DFT results

| Compound | Symmetry | Case | Functional | Remark | Result | expt. |
|---|---|---|---|---|---|---|
| cubic NiRhMnHf | F-43m | - | DFT (PBEsol) | without LO-TO splitting | highest zone-center phonon frequency 200 cm⁻¹ | - |
| orthorhombic PtFr2Po2 | Immm | - | r2SCAN+rVV10 | - | energy above hull 0.0 meV/atom; density 8.51 g/cm³; formation energy with spin-orbit coupling -0.656 eV/atom | - |
| tetragonal AlZnCa6 | I4/mmm | - | r2SCAN meta-GGA | - | quadrupole coupling size (Al) 1.14 MHz; highest NQR line (Al) 0.343 MHz | - |
| monoclinic Mo2AlAgO8 | C2/c | - | r2SCAN shifted to the HSE06 gap | - | refractive index at long wavelengths 2.00; electronic permittivity 3.98; refractive index at 589 nm 2.05; birefringence at long wavelengths 0.065; birefringence at 589 nm 0.074; Abbe number 26 | - |
| (1 1 0)-oriented zinc-blende InP surface | - | InP termination above InP, from the bulk band edges | HSE06 hybrid DFT | - | surface ionization energy 5.6 eV | surface ionisation energy = 5.69 eV ((110) face, photoelectric threshold) |
| monoclinic Mg2Ge3O8 | C2/m | - | OFR2 | - | mean electron effective mass 0.32 electron masses | - |
| wolframite-type TaInO4 | - | -3% [100] uniaxial strain | DFT (PBEsol) | doubtful | hole mass (harmonic mean over directions) 2.152 m_e | - |
| orthorhombic BiPO4 | Cmcm | external pressure of 2 GPa | HSE06 hybrid DFT | - | calculated band gap 5.1 eV | BiPO4 (P21/c) at ambient pressure: band gap = 4.49 eV (powder, diffuse reflectance) |